Calculated properties

HfMoSn in I4mm
functional: DFT-r2SCAN
11 component of the elastic stiffness tensor in Voigt notation: 251 GPa
12 component of the elastic stiffness tensor in Voigt notation: 104 GPa
13 component of the elastic stiffness tensor in Voigt notation: 108 GPa
33 component of the elastic stiffness tensor in Voigt notation: 268 GPa
44 component of the elastic stiffness tensor in Voigt notation: 91.1 GPa
66 component of the elastic stiffness tensor in Voigt notation: 102 GPa

PbSi3Ge4 in R3m, -1.5% biaxial strain in the (0001) plane
functional: DFT-r2SCAN
mean density of states in a window of roughly ±0.2 eV centred on EF: 0.142 states/eV per atom
strain energy Es: 4.741 meV atom⁻¹
average in-plane stress (σxx + σyy)/2 (tensile > 0): -2.155 GPa

ordered ZrTaSi0.25Ge0.75 in Amm2, #38
functional: HSE03
mean atomic volume: 18.5 Å³/atom

Cr5Sr5O14 in Cm, #8
functional: r2SCAN+U
highest magnetic moment on any atom: 2.29 Bohr magnetons
magnetisation μ0M: 0.00 T
Fermi-level spin polarization magnitude: 99 %
energy change from FM to the most stable non-FM ordering: -65 meV per magnetic atom

Al2Mg6Sr in P4/mmm, #123
functional: revTPSS
mean atomic volume: 24.2 Å³/atom

Er2TbLi3Se6 in C2/m, #12
functional: r2SCAN shifted to the HSE06 gap
remark: 4f levels left out
computed absorption onset energy minus bandgap: 1.17 eV
absorption threshold for vertical transitions at α = 10 μm⁻¹: 3.61 eV
optical absorption coefficient for vertical transitions at a wavelength of 589 nm: 0.00 per μm
ideal solar conversion efficiency of a 0.5 micron thick PV cell without phonon-assisted absorption: 0.7 %

CuZrHf in Cmcm, #63
functional: DFT-r2SCAN
partial DOS of Hf 5d states at EF per eV and Hf atom: 0.45
partial DOS of Zr 4d states at EF per eV and Zr atom: 0.48
partial DOS of Cu 3d states at EF per eV and Cu atom: 0.072

VMg2N3 in C2/c, #15
functional: DFT-r2SCAN
V quadrupolar coupling constant CQ (absolute value): 9.46 MHz
highest-frequency V NQR line: 2.03 MHz

KNa2HfCl8 in P2/m
functional: r2SCAN+rVV10
computed minimum direct band gap: 0.68 eV
computed Eg (with SOC): 0.71 eV

CuHAsO4·H2O in P-1, #2
functional: r2SCAN+U+rVV10
E_hull: 0.0 meV atom⁻¹
mass density: 3.73 g/cm³
experiment: density 3.7 g/cm³ (geminite, single crystal, measured specific gravity)

Rh3Ni3Sc2 in Pmmm, #47
functional: DFT-r2SCAN
average imaginary part of the interband relative permittivity (800–2500 nm): 42

RbSbB2O6 in Cc, #9
functional: DFT-r2SCAN
bulk modulus B: 68 GPa

orthorhombic YLaO3 in Pnma, #62, substitutional Dy on the La site, at the chemical potential limit most favorable to the defect
functional: r2SCAN with HSE06 band edges
remark: further charges may be stable
formation energy (charge 0, Fermi level at VBM): 0.59 eV

α-B6O
functional: DFT-r2SCAN
orientation-averaged Young's modulus: 503 GPa
aggregate Poisson's ratio: 0.144
stiffness matrix element C11: 613 GPa
stiffness matrix element C12: 123 GPa
stiffness matrix element C13: 47.3 GPa
experiment: Young's modulus 484 GPa (polycrystal, 99% dense, pulse-echo ultrasound)

(001)-oriented In2PdSr surface in Cmcm, #63, terminated by a half-occupied layer of In over In and, on the other side, terminated by a half-occupied layer of In over SrPd
functional: DFT-r2SCAN
mean surface energy γ: 0.98 J m-2
mean direction-averaged surface stress (tensile positive): 0.6 N/m

ZnAuTi2 in P4/mmm, #123
functional: DFT-r2SCAN
CIELAB lightness: 75
a*: 0.00
CIE 1976 b* coordinate: -2
CIE 1976 a,b chroma: 2

Sc3Ru2Ge in P4/mmm
functional: DFT-r2SCAN
11 component of the elastic stiffness tensor in Voigt notation: 221 GPa
12 component of the elastic stiffness tensor in Voigt notation: 98.2 GPa
13 component of the elastic stiffness tensor in Voigt notation: 86.8 GPa
33 component of the elastic stiffness tensor in Voigt notation: 205 GPa
44 component of the elastic stiffness tensor in Voigt notation: 65.6 GPa
66 component of the elastic stiffness tensor in Voigt notation: 64.9 GPa

Al9Cu2Ba3 in Immm, #71
functional: DFT-r2SCAN
shortest Cu–Al bond length: 2.54 Å
distance between nearest aluminum atoms: 2.68 Å
shortest Ba–Al bond length: 3.40 Å
distance between nearest barium atoms: 3.68 Å

CaHf0.25Sn0.75O3–SrSnO3 heterointerface grown on CaHf0.25Sn0.75O3(001)
functional: a dielectric-dependent hybrid + spin-orbit coupling
valence band offset (first layer relative to the second layer): 0.033 eV
computed band gap Eg of the first layer: 5.684 eV
computed band gap Eg of the second layer: 4.491 eV

AlPt2Co2 in C2/m, #12
functional: MACE-MPA-0 (machine-learned potential)
E_f: -0.40 eV atom⁻¹

Co3Ba2S5 in Cmmm, #65
functional: MACE-MPA-0 (machine-learned potential)
remark: not the ground state; doubtful: it relaxed to a cell whose proportions differ from the given one's by over 8%
E_f: -0.75 eV atom⁻¹

AgNO3 in R3m, #160
functional: DFT-r2SCAN
bulk modulus B: 43 GPa
experiment: AgNO3 (Pbca): bulk modulus 28.8 GPa

Ti2TaPb in P4/mmm
functional: DFT-r2SCAN
ε′(633 nm): 6.4
imaginary part of the relative permittivity at 633 nm: 19

Hf3C2 in R-3m, #166
functional: DFT-PBEsol
E_f: -0.84 eV atom⁻¹

Pt2Cr in P4/mmm, #123
functional: DFT-r2SCAN
G-modulus: 109 GPa
Young modulus: 282 GPa

TiMnMgS4 in Imma, #74
functional: DFT-r2SCAN
bulk modulus B: 74 GPa

Cu2InAlSe2S2 in P1, at 300 K
functional: DFT-r2SCAN
100 × F_cubic/F_harmonic at classical thermal displacements: 21
percent 4-phonon contribution to τ⁻¹ of heat-carrying phonons: 12
percentage of lattice thermal conductivity from wave-like tunnelling: 2

Ba7PtB6O18 in R-3, #148
functional: DFT-r2SCAN
E_hull: 0.0 meV atom⁻¹
atomisation energy per atom: 6.18 eV atom⁻¹
mass density: 5.33 g/cm³
E_form (SOC): -2.800 eV atom⁻¹

Al2ZnCa2 in Immm, #71
functional: DFT-r2SCAN
E_f: -0.27 eV atom⁻¹

(100)-oriented In2CoSc3 surface in P4/mmm, #123, terminated by 3 Sc over CoIn2 and, on the other side, terminated by CoIn2 over 3 Sc
functional: DFT-r2SCAN
mean surface energy γ: 1.61 J m-2
mean direction-averaged surface stress (tensile positive): 0.9 N/m

amorphous Si52Ca48 oxynitride with 19% N
functional: r2SCAN with HSE06's shift
remark: a learned potential made the glass
computed optical band gap (Tauc): 5.10 eV
n(633 nm): 1.728

Mo2AlCsO8 in P-3m1, #164
functional: DFT-r2SCAN
slope of Eg versus pressure: 10.7 meV/GPa
computed volumetric deformation potential of the energy gap: -0.26 eV
computed hydrostatic deformation potential of the lowest direct gap (dE/d ln V): -0.26 eV
B: 24.5 GPa